Simulation summary

crystal & symmetry & case & measured & functional & remark & result \\
\hline
Sr₂Ti₂O₅ & #12 & - & - & r²SCAN+U & - & orbital-resolved DOS at EF for Sr 4d (eV⁻¹ per Sr atom) 0.061; orbital-resolved DOS at EF for Ti 3d (eV⁻¹ per Ti atom) 0.31; orbital-resolved DOS at EF for O 2p (eV⁻¹ per O atom) 0.024 \\
KPbAcCl₆ & #102 & - & - & r²SCAN+rVV10 & - & energy above the convex hull 128 meV per atom; atomization energy per atom 3.96 eV per atom; crystal density 3.61 g/cm^3; ΔHf (incl. SOC) -2.171 eV per atom \\
Ca₃MgRh & #12 & - & - & r2SCAN & - & K0 30 GPa \\
post-perovskite magnesium metagermanate & #63 & - & - & r²SCAN shifted to the HSE06 gap & - & E_onset (direct absorption, α = 1/μm) 4.84 eV; theoretical energy difference ΔE (absorption onset minus band gap) 0.11 eV; E_onset (direct absorption, α = 10/μm) 6.03 eV; linear absorption coefficient (direct transitions, 589 nm) 0.00 per μm; theoretical maximum power conversion efficiency of a 0.5 μm thick solar cell from direct absorption 0.0 % \\
platinum substitution for titanium at the TiSi(111)/Si(001) interface & - & at a coverage of 0.56 × 10¹⁴ atoms cm⁻² & - & r2SCAN & another sort of site lies lower; a nearly equal site gives another shift; an idealized interface; this method failed its lab check & energy to transfer the dopant from the TiSi interior to the interface -1.02 eV; electron barrier change due to interface doping, ΦBn(doped) − ΦBn(clean) -0.03 eV \\
CaCrF₅ & #14 & - & - & r²SCAN+U & - & m* of holes at 4° from the normal to (100) 15 m_0; mh* (∥ b) 21 m_0 \\
PtMn & P4/mmm & +1.5% biaxial strain in the (110) plane & unstrained PtMn (P4/mmm): volume 14.66 Å³/atom (diffraction) & optB88-vdW & - & V/N 14.8 Å³/atom \\
CaGa₂I₈ & #12 & - & - & r²SCAN+rVV10 & elastically unstable & elastic tensor component C44 -0.9 GPa; elastic tensor component C55 3.9 GPa; elastic tensor component C66 1.1 GPa; elastic tensor component C15 1.1 GPa; elastic tensor component C25 -0.2 GPa; elastic tensor component C35 2.5 GPa \\
MoTeO₆ & #148 & antimony on the tellurium site (Sb_Te), Δμ from equilibrium with the host's decomposition products & - & r²SCAN with HSE06 band edges & - & defect formation energy E^f for a mid-gap Fermi level 1.06 eV \\
C₁₀H₂₄Cu₂N₄O₈ & #2 & - & - & MVS & not the ground state & largest single-site spin moment (m_max) 0.001 Bohr magnetons \\
Co₂PdPtMn₈ & #12 & - & - & HSE06 & doubtful: the cell isn't fully relaxed & D(E) averaged from about 0.4 eV below to about 0.4 eV above EF 0.409 states/eV per atom; spin polarisation near the Fermi level -39.88 %; largest single-site spin moment (m_max) 4.314 Bohr magnetons \\
HfO2 & Pca21 & La on Hf's site next to interstitial H & - & HSE06 & - & net spin magnetic moment ms at defect charge 0 0 Bohr magnetons \\